{"formula": "Ni2PdPt", "sg": "P4/mmm", "xc": "r2SCAN meta-GGA", "net magnetic moment μ [μB per atom]": 0.62}
{"formula": "IrCo4Ag", "sg": "P3m1", "xc": "TPSS", "net magnetic moment μ [μB per atom]": 1.17}
{"formula": "W2TeS3", "sg": "Pm", "xc": "r²SCAN+rVV10", "net magnetic moment μ [μB per atom]": 0.00}
{"formula": "HfVO4(1 0 0) surface", "sg": "C2/m", "case": "6.0 Å slab", "xc": "r2SCAN meta-GGA", "net magnetic moment μ [μB per atom]": 0.17}
{"formula": "tetragonal Sr2MgWO6", "xc": "HSE06 hybrid DFT", "net magnetic moment μ [μB per atom]": 0.00}
{"formula": "monoclinic Cr5Te8", "sg": "C2/m", "xc": "r2SCAN meta-GGA", "net magnetic moment μ [μB per atom]": 1.11, "observed": "CrTe1.6 (alloy, C2/m): saturation moment per atom 0.9231 μB (saturation magnetization)"}
{"formula": "K2RhCl6", "sg": "Fm-3m", "xc": "r²SCAN+rVV10", "net magnetic moment μ [μB per atom]": 0.11}
{"formula": "Ca14LaMg", "sg": "P4/mmm", "xc": "r2SCAN meta-GGA", "net magnetic moment μ [μB per atom]": 0.00}
{"formula": "Fe3Ga4", "sg": "C2/m", "xc": "r2SCAN meta-GGA", "net magnetic moment μ [μB per atom]": 0.00, "observed": "net moment 0.643 μB/atom (at a low temperature, from the saturation magnetisation, on a single crystal)"}
{"formula": "Ru2O5", "sg": "C2/m", "xc": "r2SCAN meta-GGA", "net magnetic moment μ [μB per atom]": 0.00}
{"formula": "Bi2NiO4", "sg": "P4/ncc", "xc": "r²SCAN+U", "net magnetic moment μ [μB per atom]": 0.00}
{"formula": "orthorhombic ScRuSi", "xc": "DFT (PBEsol)", "net magnetic moment μ [μB per atom]": 0.00}
{"formula": "Sc4IrAl", "sg": "F-43m", "xc": "r2SCAN meta-GGA", "net magnetic moment μ [μB per atom]": 0.06}
{"formula": "AgAlTi2O6", "sg": "C2/m", "xc": "r2SCAN meta-GGA", "net magnetic moment μ [μB per atom]": 0.00}
{"formula": "YTcRu", "sg": "Cmcm", "xc": "r2SCAN meta-GGA", "net magnetic moment μ [μB per atom]": 0.00}
{"formula": "cubic Laves phase LuFe2", "xc": "DFT (PBE)", "net magnetic moment μ [μB per atom]": 1.01, "observed": "saturation moment per atom 0.99 μB (C15)"}
{"formula": "BaV2O5", "sg": "Pmmn", "xc": "r²SCAN+U", "net magnetic moment μ [μB per atom]": 0.00}
{"formula": "Ag3Ge2", "sg": "Imma", "xc": "r2SCAN meta-GGA", "net magnetic moment μ [μB per atom]": 0.00}
{"formula": "Cs2TlCeSe4", "sg": "P2/m", "xc": "r²SCAN+rVV10", "net magnetic moment μ [μB per atom]": 0.00}
{"formula": "Ru3Se5F2", "sg": "Cm", "xc": "r²SCAN+rVV10", "net magnetic moment μ [μB per atom]": 0.00}
{"formula": "orthorhombic Na2Fe(PO4)F", "xc": "r²SCAN+U", "net magnetic moment μ [μB per atom]": 0.44}
{"formula": "Sc5TiZn4", "sg": "P4/mmm", "xc": "r2SCAN meta-GGA", "net magnetic moment μ [μB per atom]": 0.00}
{"formula": "VFe2Ni6", "sg": "C2/m", "xc": "r2SCAN meta-GGA", "net magnetic moment μ [μB per atom]": 0.88}
{"formula": "KMgP", "sg": "P4/nmm", "xc": "r2SCAN meta-GGA", "net magnetic moment μ [μB per atom]": 0.00}
{"formula": "PdNi2", "sg": "P-3m1", "xc": "r2SCAN meta-GGA", "net magnetic moment μ [μB per atom]": 0.61}
{"formula": "C8H20AsLiO4", "sg": "C2/c", "xc": "r²SCAN+rVV10", "net magnetic moment μ [μB per atom]": 0.06}
{"formula": "CoPt2Ni", "sg": "P2/m", "case": "+2.4% equibiaxial strain in (001)", "xc": "r²SCAN+SOC", "net magnetic moment μ [μB per atom]": 0.84}
{"formula": "YMn2GeSi", "sg": "I4mm", "xc": "r2SCAN meta-GGA", "net magnetic moment μ [μB per atom]": 0.95}
{"formula": "AgCoInF6", "sg": "P-31c", "xc": "r²SCAN+U", "net magnetic moment μ [μB per atom]": 0.33}
{"formula": "TiCrIr2B2", "sg": "P-62m", "xc": "r2SCAN meta-GGA", "net magnetic moment μ [μB per atom]": 0.11, "observed": "TiCrIr2B2 (phase not stated): saturation moment per atom 0.0083 μB (2 K, at 5 T)"}
{"formula": "LiCe3SiS7", "sg": "P63", "xc": "r2SCAN meta-GGA", "net magnetic moment μ [μB per atom]": 0.25}
{"formula": "K3Cu2F7", "sg": "I4/mmm", "xc": "r²SCAN+U", "net magnetic moment μ [μB per atom]": 0.00}